Computed values

Compound & Space group & Case & Theory & Remark & Result & experiment \\
\hline
Sc2ZnGa & - & (110)-oriented film, ~9 Å thick & HSE06 & - & theoretical band gap 0.0 eV & - \\
K2Li2ThO4 & C2/m & - & HSE06 & - & Θ_D (elastic) 308.6 K & - \\
C5H14Cl4N3Sb & P-1 & - & r²SCAN+rVV10 & - & ratio of bulk modulus to shear modulus 3.16; v_l 2.97 km/s; shear sound velocity 1.40 km/s; Debye-averaged speed of sound 1.58 km/s; Debye characteristic temperature 206 K; minimum lattice thermal conductivity 0.62 W/m-K & - \\
NiTi4Te8 & No. 12 & - & r²SCAN+rVV10 & - & maximum spin moment within an atomic sphere 0.40 Bohr magnetons & - \\
K3La2YTe6 & No. 12 & - & LDA & - & E_f -1.4 eV per atom & - \\
InGaSeTe & P3m1 & - & r²SCAN+D3(BJ) & - & cell parameter a 4.040 Å; c-axis lattice parameter 17.02 Å; ρ_calc 5.400 g cm⁻³; average nearest-neighbour interatomic distance 2.628 Å; shortest center-to-vertex distance in the Se coordination polyhedron 2.555 Å; distance from Se to its farthest first-shell neighbor 2.649 Å & - \\
GaIn4P2As3 & No. 44 & (001) biaxial strain, ε_∥ = +3%, ε_⊥ = 0 & PBEsol & - & lowest q = 0 optical phonon frequency ν_opt (minus sign if imaginary) 46.16 1/cm & - \\
Ta2CoRu5 & No. 139 & - & r²SCAN & without LO-TO splitting & highest optical phonon frequency at Γ 252 1/cm & - \\
In4Bi2Se9 & No. 2 & - & MACE-MPA-0+D3(BJ) (machine-learned potential) & - & volume 26 Å^3/atom & - \\
Li2TaNbO6 & R3 & Mg on Li's site, site 3a at 0 0 0.5, in the growth that favours it most & r²SCAN with HSE06 band edges & further charges may be stable & defect formation energy at the valence band maximum (q = +1) -3.89 eV & - \\
Sr4Se3S & No. 123 & N on the S site, under the most favorable growth conditions for the defect & r²SCAN+rVV10 with HSE06 band edges & - & defect formation energy at the valence band maximum (q = +2) 0.44 eV; defect formation energy at the valence band maximum (q = 0) 1.66 eV; defect formation energy at the valence band maximum (q = -1) 3.16 eV & - \\
aluminum phosphate & No. 4 & - & r²SCAN & - & powder d_eff 0.16 pm/V; maximum SHG coefficient d for parallel pump and harmonic polarizations 0.26 pm/V; Miller's ratio 0.122 pm/V & - \\
Nb3TiSi2Sn2 & No. 156 & - & PBEsol & - & incompressibility 132 GPa & - \\
LiCuF4 & No. 14 & - & r²SCAN & - & highest lattice vibrational frequency 680 1/cm; highest LO phonon frequency at Γ 680 1/cm; arithmetic mean of the phonon frequencies 303 1/cm; Debye characteristic temperature from the first moment of the phonon spectrum 581 K; widest gap in the phonon density of states 81 1/cm; zero-point vibrational energy 56.4 meV atom⁻¹ & - \\
θ-Al2Cu & - & - & r²SCAN & - & volume 14 Å^3/atom & volume = 14.96 Å³/atom (diffraction) \\
Lu2ThS3 & No. 164 & - & r²SCAN & - & theoretical band gap with SOC 0.00 eV & - \\
silver tellurate & No. 70 & - & r²SCAN & - & principal EFG component V_zz at the Ag site 10.7 ×10²¹ V/m²; asymmetry parameter η of the Ag EFG tensor 0.57; principal EFG component V_zz at the Te site -0.91 ×10²¹ V/m²; asymmetry parameter η of the Te EFG tensor 0.95; principal EFG component V_zz at the O site 14.4 ×10²¹ V/m²; asymmetry parameter η of the O EFG tensor 0.22 & - \\
MgCuAuIn & No. 216 & Au-197 Moessbauer spectrometry & r²SCAN & - & nuclear quadrupole splitting of Au 0.00 mm/s & - \\
antiperovskite Yb3SnO & No. 221 & - & r²SCAN+rVV10 & - & shear modulus G 55 GPa; tensile modulus 132 GPa & - \\
Li5NAt2 & Immm & - & r²SCAN & - & Bader partial charge averaged over Li sites 0.88 e; Bader partial charge averaged over N sites -2.51 e; Bader partial charge averaged over At sites -0.93 e & - \\
CaGaNpCl6 & P-31c & - & r²SCAN+U & - & mean Bader basin volume V_Bader of Ca 13.2 Å^3; mean Bader basin volume V_Bader of Ga 25.6 Å^3; mean Bader basin volume V_Bader of Np 21.5 Å^3; mean Bader basin volume V_Bader of Cl 35.7 Å^3 & - \\
CaCo2B2N & No. 139 & - & r²SCAN & - & L* value 78; CIELAB red-green coordinate a* -1; CIELAB yellow-blue coordinate b* 7; C* 7 & - \\
RhF4 & P21/c & - & r²SCAN+rVV10 & - & magnetic moment 0.0 μB per atom & - \\
CuCd2GaTe4 & I-42m & (110) surface, ending in Cd2Te2 over CuGaTe2, from the bulk band edges & HSE06 & - & surface ionisation energy 5.4 eV & - \\
Hf2Pt9Cu & No. 123 & - & r²SCAN & - & D(E_F) 0.73 per eV per atom & - \\
Cd2SnSiAs4 & No. 82 & Sn on the Cd site, 2a site (0, 0, 0), most favorable growth conditions for the defect & r²SCAN+rVV10 with HSE06 band edges & - & defect formation energy at the valence band maximum (q = +2) -0.49 eV; defect formation energy at the valence band maximum (q = +1) 0.41 eV; defect formation energy at the valence band maximum (q = 0) 1.31 eV & - \\
Ca2Ga2GeO7 & P21 & - & r²SCAN & - & Froehlich coupling parameter of the electron polaron 2.92; polaron binding energy for electrons 136 meV; polaron-renormalized electron effective mass 0.74 m_e; Fröhlich polaron coupling constant for holes 10.7; mean polar LO phonon energy 45 meV & - \\
ErCoGe2 & Cmcm & - & r²SCAN & - & E_f -0.6 eV per atom & - \\
Co7Sn & No. 225 & - & LDA+SOC & - & DOS within ~0.2 eV of E_F 1.476 states/eV per atom; largest on-site spin moment 1.526 Bohr magnetons; maximum magnitude of the site-projected orbital moment 0.075 Bohr magnetons & - \\
NiPtGe4 & No. 18 & - & HSE06 & - & DOS within ~0.4 eV of E_F 0.282 states/eV per atom & - \\
CoCu2SiSe4 & No. 121 & - & BEEF-vdW & not the ground state & volume 22 Å^3/atom & - \\
B3 beryllium selenide & - & hole-type charge carriers & HSE06 + SOC & - & peak τ-scaled power factor σS²/τ at 600 K under the constraint abs(S) ≥ 100 μV K⁻¹ 24 ×10¹⁰ W/(m K² s) & - \\